Calculations on orthorhombic CaPbTi$_{2}$O$_{6}$ in Pmm2 with PET-OMat-S (machine-learned potential) (remark: without LO-TO splitting) yield a highest Γ-point phonon frequency of 765 1/cm. Calculations on HfO2 in C2/m with r2SCAN (remark: without LO-TO splitting) yield a highest Γ-point phonon frequency of 793 1/cm. As measured, HfO2 (P21/c) has a highest zone-centre phonon of 773 cm⁻¹ (Raman scattering). Calculations on orthorhombic SbNbO$_{4}$ in Cmc2$_{1}$ (-0.8% biaxial strain in the (001) plane) with r2SCAN (remark: without LO-TO splitting) yield a highest Γ-point phonon frequency of 893 1/cm. With r2SCAN+D3(BJ), we obtain for trigonal RaMgPH in P3m1 (+1% biaxial strain in the (0001) plane) (remark: without LO-TO splitting) a highest Γ-point phonon frequency of 1026 1/cm. Calculations on Ba3MgIr2O9 in P-3m1 with r2SCAN (remark: without LO-TO splitting) yield a highest Γ-point phonon frequency of 736 1/cm. Calculations on orthorhombic YCoSi$_{2}$ in Cmcm with r2SCAN (remark: without LO-TO splitting) yield a highest Γ-point phonon frequency of 430 1/cm. Calculations on rhombohedral Rb$_{4}$BeAsP in R3m with PBEsol (remark: without LO-TO splitting) yield a highest Γ-point phonon frequency of 815 1/cm. Calculations on tetragonal Zr$_{2}$Pt$_{2}$GaSb in I$\bar{4}$2d with PBEsol (remark: without LO-TO splitting) yield a highest Γ-point phonon frequency of 236 1/cm.